Task: estimate the r²SCAN result for In7Mg4Sn in #2.
Answer: elastic constant C44 10.5 GPa, elastic constant C55 13.1 GPa, elastic constant C66 11.5 GPa, elastic constant C14 1.6 GPa, elastic constant C15 0.1 GPa and elastic constant C16 -0.1 GPa

Task: estimate the r²SCAN result for Hf3PdRh2 in #123.
Answer: ρλ along the worst axis 14.6 ×10⁻¹⁶ Ω m²

Task: estimate the r²SCAN result for AlIrNiTi in #216.
Answer: occupation n_3d per Ti atom 2.9, centre of gravity of the occupied Ti 3d states with respect to the top of the valence band -2.80 eV, occupation n_3d per Ni atom 8.8, centre of gravity of the occupied Ni 3d states with respect to the top of the valence band -2.57 eV, occupation n_5d per Ir atom 8.1 and centre of gravity of the occupied Ir 5d states with respect to the top of the valence band -3.66 eV

Q: What does r2SCAN+rVV10 give for amorphous hafnium silicon tantalum oxide (Si/(Hf+Si+Ta) = 0.27, Ta/(Hf+Si+Ta) = 0.1) (remark: a learned potential made the glass)?
A: The high-frequency dielectric constant is 3.66 and the relative permittivity ε_r (static) is 13.0.

Q: What does HSE06+D3(BJ) give for AsS2Sc3Se4 in #8?
A: The lowest Γ-point phonon frequency excluding acoustic modes (imaginary reported as negative) is 71.51 1/cm.

Task: estimate the r²SCAN result for BaSn2Sr3Te6 in #8.
Answer: conduction-band effective mass 0.27 mₑ

Q: What does r²SCAN give for AuC2PTi4 in #187?
A: The quadrupole asymmetry parameter for carbon is 0.00, the electric field gradient (EFG) V_zz at phosphorus nuclei is -3.60 ×10²¹ V/m² and the quadrupole asymmetry parameter for phosphorus is 0.00.

Q: What does r2SCAN with HSE06 band edges give for a Li-on-Sr substitution (Li_{Sr}) in Nb2O9Sr4 in #176 (site 4f at 1/3 2/3 0.14, in the growth that favours it most) (remark: further charges may be stable)?
A: The E_form (E_F at midgap) is 0.58 eV.

Task: estimate the r²SCAN result for CrIrNi2 in #139.
Answer: calculated energy gap 0.0 eV

Q: What does band alignment in G0W0 (on r2SCAN's bands) give for a (001) slab of O7SnTiW in #14?
A: The surface IP (G0W0) is 9.62 eV and the depth of the G0W0 conduction band minimum below the vacuum level at the most stable surface is 6.59 eV.

Task: estimate the r2SCAN+rVV10 result for PbIn2PaBr8 in P2/m.
Answer: E(VB) − E(VB−1) in the spin channel of the valence-band maximum 0.73 eV and absolute energy difference between the majority- and minority-spin VBMs 0.70 eV

Task: estimate the r²SCAN result for La3Rh8Sr in #160.
Answer: occupation n_5d per La atom 2.2, barycentre of the filled part of the La 5d band referenced to the Fermi energy -2.47 eV, occupation n_4f per La atom 0.2, barycentre of the filled part of the La 4f band referenced to the Fermi energy -1.67 eV, occupation n_4d per Rh atom 8.3 and barycentre of the filled part of the Rh 4d band referenced to the Fermi energy -2.17 eV

Task: estimate the SG4 result for Al2GeLa2Pb3 in #156 (+1.6% uniaxial strain along [11-20], other dimensions held).
Answer: electronic DOS in a window of about ±0.2 eV centered on the Fermi energy 0.548 states/eV per atom

Task: estimate the a learned potential result for amorphous Si56Ta22Y22 oxynitride with 23% N.
Answer: density (d) 4.471 g/cm3, number of atoms per unit volume 73.037 atoms/nm³ and average cation coordination 4.842

Q: What does r²SCAN give for βII-Li3O4V?
A: The calculated direct band gap is 4.51 eV.
In experiments on it, the optical gap is 3.87 eV (single crystal, UV-visible transmission edge).

Task: estimate the GGA-PBEsol result for BaN8OSi6 in #44 (-2.4% biaxial strain in the (001) plane).
Answer: lowest Γ-point phonon frequency excluding acoustic modes (imaginary reported as negative) 72.28 1/cm, ⟨ε_∞⟩ 4.305 and long-wavelength refractive index n_∞ averaged over polarisation directions 2.075

Task: estimate the r2SCAN+rVV10 result for a bilayer with MoxW1−xTe2 (x = 0.5) on top of ZrS2 (remark: unreliable, as it has next to no gap).
Answer: interfacial binding energy (E_b) 15.86 meV/Å², interlayer spacing 3.581 Å and interface dipole Δ -0.269 eV

Q: What does SevenNet-0+D3(BJ) (machine-learned potential) give for Cl2F4KRbTi in #8?
A: The E_f is -2.8 eV/atom.

Q: What does r²SCAN give for Rb3Pu(PO4)2 in C2/m?
A: The magnetic polarization J is 0.25 T.

Q: What does r²SCAN give for Ti3SiC2 in P63/mmc (at 600 K)?
A: The 50% quantile of the κ_L-weighted phonon frequency distribution is 106 1/cm and the 90% quantile of the κ_L-weighted phonon frequency distribution is 291 1/cm.

Q: What does r2SCAN+rVV10 shifted to the HSE06 gap give for C16H16N2O2S2 in #15?
A: The n_∞ is 1.79, the ε_inf is 3.19, the refractive index at 589 nm is 1.83, the static electronic birefringence is 0.149, the optical anisotropy Δn (589 nm) is 0.169 and the Abbe's number is 26.

Task: estimate the PET-OMAD-S (machine-learned potential) result for MgSSe2Zn2 in #119 (+3% biaxial strain in the (100) plane).
Answer: lattice thermal conductivity at 300 K, averaged over x, y and z 10.68 W/m·K, lattice thermal conductivity perpendicular to the c axis at 300 K 12.12 W/m·K and lattice thermal conductivity (κ_xx + κ_yy + κ_zz)/3 at 300 K with one isotope per element 11.08 W/m·K

Task: estimate the r²SCAN result for AlGa2La in #12.
Answer: calculated energy gap 0.0 eV

Q: What does r²SCAN give for BiTi4N2S in P-6m2?
A: The reflectivity at 450 nm is 53 %, the reflectivity at 550 nm is 51 %, the reflectivity at 633 nm is 56 % and the reflectivity at 650 nm is 56 %.

Task: estimate the r²SCAN result for GaN covered by amorphous Ga0.8La0.2O0.91N0.39 (remark: a learned potential made the glass).
Answer: mass density of the insulator 5.305 g/cm3 and electronic dielectric constant of the gate insulator 4.114

Task: estimate the r²SCAN result for the (010) surface of Ca3Zn in Pnma (14.9 Å film).
Answer: electronic DOS in a window of about ±0.2 eV centered on the Fermi energy 1.020 states/eV per atom

Q: What does r²SCAN give for Ce2MgNi2 in #127?
A: The elastic constant C11 is 97.2 GPa, the elastic constant C12 is 55.7 GPa, the elastic constant C13 is 53.1 GPa, the elastic constant C33 is 91.2 GPa, the elastic constant C44 is 30.7 GPa and the elastic constant C66 is 34.4 GPa.

Q: What does r²SCAN give for Au4Sc2SnZn in #166?
A: The N(E_F) is 0.44 per eV per atom.

Q: What does r²SCAN give for Ba5Pt5Zn2 in #12?
A: The electric field gradient (EFG) V_zz at zinc nuclei is 9.78 ×10²¹ V/m², the quadrupole asymmetry parameter for zinc is 0.24, the size of the Zn NMR quadrupolar coupling C_Q is 28.8 MHz and the highest pure quadrupole resonance frequency of zinc is 8.56 MHz.

Task: estimate the r²SCAN result for Ge5La12Mg in #71.
Answer: magnetic polarization J 0.031 T and degree of spin polarisation at the Fermi energy 4 %

Task: estimate the HSE result for C40H24F4N2O8Ru2 in #2.
Answer: calculated energy gap 0.9 eV

Task: estimate the r2SCAN+rVV10 result for a-Te-Sb-Se (22 at.% Sb and 13 at.% Se, balance Te) (remark: a learned potential made the glass; its conductivities tend to be high).
Answer: Cahill minimum lattice thermal conductivity at 300 K 0.23 W/m·K, Cahill–Pohl κ_min in the high-temperature limit 0.23 W/m·K, longitudinal speed of sound 2.21 km s⁻¹ and transverse acoustic velocity 1.14 km s⁻¹